Within r²SCAN, SrP [Immm] (cell parameters taken from SrAs) is found to have a mean nearest-neighbor separation of 2.737 Å and a mean first-shell distance at the P site of 2.282 Å. Zr4In5Al2 [P2/m] was studied in r²SCAN, where its net spin moment equals 0.0 Bohr magnetons per atom. In3B4 [P-1] was studied in r²SCAN, where its formation energy per atom equals 0.0 eV per atom. Sr2GeSi [P2_1/m] was studied in r²SCAN, where its electric field gradient Vzz at Ge equals -10.6 ×10²¹ V/m², its asymmetry parameter η of the Ge EFG tensor equals 0.76, its unsigned quadrupole coupling constant (QCC) of Ge equals 50.5 MHz, its highest-frequency Ge NQR line equals 8.01 MHz, its electric field gradient Vzz at Si equals -4.40 ×10²¹ V/m² and its asymmetry parameter η of the Si EFG tensor equals 0.79. Within r²SCAN, Mg2AuZn3 [Fmmm] is found to have an imaginary part of the dielectric constant due to interband transitions at 3 eV of 11 and an imaginary part of the dielectric constant due to interband transitions at 5 eV of 2.4. Pm-3m HoHg(110) on Cmcm NiB(111) was studied in r2SCAN+rVV10, where its separation work equals 3.09 J/m^2, its minimum interfacial distance equals 2.36 Å and its ΔΦ (film relative to the substrate) equals -1.60 eV. Hf2AgIn3 [P4/mmm] was studied in r²SCAN, where its Fermi-level DOS projected onto Hf 5d orbitals (per eV per Hf atom) equals 0.85, its Fermi-level DOS projected onto Ag 4d orbitals (per eV per Ag atom) equals 0.048, its Fermi-level DOS projected onto In 5s orbitals (per eV per In atom) equals 0.039 and its Fermi-level DOS projected onto In 5p orbitals (per eV per In atom) equals 0.25. Neutral antisite Y on the Na sublattice (Y_{Na}) in NaYCoWO6 [P2_1] (40-atom simulation cell) was studied in r²SCAN, where its theoretical largest energy gap near the Fermi level equals 0.347 eV. Ca5MgCu2 [Immm] was studied in r²SCAN, where its ρλ product along the least favorable axis equals 25.0 ×10⁻¹⁶ Ω m². SrWN3 [P1] was studied in r²SCAN, where its elastic tensor component C11 equals 257 GPa, its elastic tensor component C12 equals 86.6 GPa, its elastic tensor component C13 equals 73.6 GPa, its elastic tensor component C22 equals 171 GPa, its elastic tensor component C23 equals 72.4 GPa and its elastic tensor component C33 equals 231 GPa. CsK2In3Br6 [C2/m] was studied in r2SCAN+rVV10, where its electron density-of-states effective mass equals 0.98 m₀, its 300 K effective density of conduction-band states NC equals 2.4e+19 per cm³, its ΔE to next CB equals 0.67 eV, its effective mass of holes equals 1.3 m₀, its hole DOS effective mass equals 2.3 m₀ and its valence band effective density of states Nv at room temperature equals 8.8e+19 per cm³. Pd3Si [Pm-3m] was studied in MACE-MPA-0 (machine-learned potential), where its polycrystalline shear modulus in the Voigt-Reuss-Hill approximation equals 72.62 GPa, its E_VRH equals 192.7 GPa, its c11 equals 253.7 GPa, its c12 equals 151.3 GPa, its c44 equals 91.80 GPa and its VRH Poisson's ratio equals 0.327. The (010) surface of InTi8Nb8Sb7O48 [P1] was studied in r²SCAN, where its specific surface energy equals 0.9 J/m^2. Sr4Ca3Zn2 [C2/m] was studied in r²SCAN, where its lattice constant a equals 19.38 Å, its b equals 4.270 Å, its c equals 10.25 Å, its density equals 2.653 g/cm^3, its mean nearest-neighbor separation equals 3.332 Å and its conventional-cell β equals 117.3 degrees. Within PBEsol, Heusler Ni2ZrIn [Fm-3m] is found to have a net spin moment of 0.0 Bohr magnetons per atom. Negative charge carriers (e⁻) in anorthite (CaAl2Si2O8) [P-1] was studied in HSE06 + spin-orbit coupling, where its (PF/τ)_max (300 K) equals 2.9 ×10¹⁰ W/(m K² s), its (PF/τ)_max (600 K) equals 7.9 ×10¹⁰ W/(m K² s) and its (PF/τ)_max (900 K) equals 15 ×10¹⁰ W/(m K² s). Ta5Cu [Cmmm] was studied in MACE-MPA-0 (machine-learned potential), where its frequency of the lowest Γ-point optical mode (negative values denote imaginary frequencies) equals 68.05 cm^-1. Within r2SCAN+rVV10, ZrBi2 [I4/mcm] is found to have an average interband dielectric loss factor ε″ over the 800–2500 nm band of 34. Within r2SCAN+U, Rb4InU3O12 [I4/mmm] is found to have a μ_0M_s of 0.037 T. Within r²SCAN, IrCoPbO6 [P312] is found to have a lattice constant a of 5.064 Å and a c of 4.899 Å. NiV2O6·4H2O [C2/c] was studied in r2SCAN+U (remark: elastically unstable), where its elastic tensor component C44 equals 7.7 GPa, its elastic tensor component C55 equals 26.7 GPa, its elastic tensor component C66 equals 4.3 GPa, its elastic tensor component C15 equals -12.9 GPa, its elastic tensor component C25 equals -9.8 GPa and its elastic tensor component C35 equals -23.7 GPa. Holes in GaAlTe3 [Cc] was studied in r2SCAN + spin-orbit coupling (remark: The undoped crystal's own electrons and holes change the coefficient by 10 μV/K or more up to 10¹⁸ per cm³ at 900 K, and the second set's often at heavier doping and lower temperature too. Those values hang on the gap, and on giving electrons and holes the same relaxation time. r2SCAN usually makes a gap too narrow. HSE06 gives these bands a gap of 1.23 eV), where its Seebeck coefficient (1e+18 cm⁻³ doping, 900 K) equals 422 μV/K, its Seebeck coefficient (1e+19 cm⁻³ doping, 900 K) equals 432 μV/K, its Seebeck coefficient (1e+20 cm⁻³ doping, 900 K) equals 249 μV/K and its Seebeck coefficient (1e+21 cm⁻³ doping, 900 K) equals 102 μV/K. Within HSE06, a P dopant on an O site (P_{O}) in glassy Hf12.5Al25O62.5 (mean across sites) (remark: this method failed its lab check; a learned potential made the glass) is found to have an Anderson effective correlation energy U for the 0 charge state of -0.51 eV. Within HSE06+BSE, Cs3NaMoWO8 [P3m1] (-1% biaxial strain parallel to (0001)) is found to have a binding energy Eb of the lowest-energy direct exciton of 3.006 eV, an excitation energy of the lowest-lying bright excitonic state of 4.427 eV and an index of refraction n at a wavelength of 589 nm accounting for electron-hole attraction of 1.792. Bi2SeS2 [R-3m] was studied in r2SCAN+rVV10, where its Bi c-axis RMS displacement at 298 K equals 0.121 Å, its u_rms of Bi perpendicular to c at 298 K equals 0.103 Å, its Se c-axis RMS displacement at 298 K equals 0.109 Å, its u_rms of Se perpendicular to c at 298 K equals 0.102 Å, its S c-axis RMS displacement at 298 K equals 0.111 Å and its u_rms of S perpendicular to c at 298 K equals 0.109 Å. Cu3SbSe3 [Pnma] was studied in vdW-DF-cx, where its lattice constant a equals 7.981 Å, its b equals 10.528 Å and its c equals 6.707 Å. In experiments on it, a = 7.987, b = 10.614, c = 6.837 Å (diffraction, on the paper's own axes). FrPb(CO3)F [P-6m2] was studied in r²SCAN, where its energy above the convex hull equals 0.0 meV per atom, its density equals 6.51 g/cm^3 and its ΔHf (incl. SOC) equals -1.841 eV per atom. Within r²SCAN, Ag2VF7 [C2/c] is found to have an electric field gradient Vzz at Ag of -8.19 ×10²¹ V/m², an asymmetry parameter η of the Ag EFG tensor of 0.89, an electric field gradient Vzz at V of 1.14 ×10²¹ V/m², an asymmetry parameter η of the V EFG tensor of 0.96, an unsigned quadrupole coupling constant (QCC) of V of 1.43 MHz and a highest-frequency V NQR line of 0.276 MHz. Neutral O at an interstitial site (O_{i}) in Ca8Y [I4/mmm] (27-atom simulation cell) was studied in HSE06, where its density of states N(E) averaged over approximately EF ± 0.4 eV equals 0.854 states/eV per atom. Bi2Se2S [Immm] was studied in r2SCAN + spin-orbit coupling (remark: The undoped crystal's own electrons and holes change the coefficient by 10 μV/K or more up to 10¹⁹ per cm³ at 300 K, up to 10²⁰ at 600 K and up to 10²⁰ at 900 K, and the second set's often at heavier doping and lower temperature too. Those values, of which some even have their sign reversed, hang on the gap, and on giving electrons and holes the same relaxation time. r2SCAN usually makes a gap too narrow. HSE06 gives these bands a gap of 0.10 eV), where its intrinsic c-axis conductivity normalised by the relaxation time τ at room temperature equals 0.18 ×10¹⁸ per Ω m s, its intrinsic c-axis conductivity normalised by the relaxation time τ at 600 K equals 0.95 ×10¹⁸ per Ω m s and its intrinsic c-axis conductivity normalised by the relaxation time τ at 900 K equals 2.5 ×10¹⁸ per Ω m s. Within r2SCAN+rVV10, AgOF2 [C2] is found to have an electron m* at 8° relative to the c axis of 7.8 m₀ and an electron effective mass me* along the b direction of 14 m₀. Within r2SCAN+rVV10, MgHg2S3 [Imm2] is found to have a K/G of 4.00, a longitudinal sound velocity vL of 3.72 km s⁻¹, a speed of sound (transverse waves) of 1.61 km s⁻¹, an average acoustic velocity of 1.82 km s⁻¹, a Debye temperature θD of 187 K and a theoretical minimum κL of 0.46 W/m-K.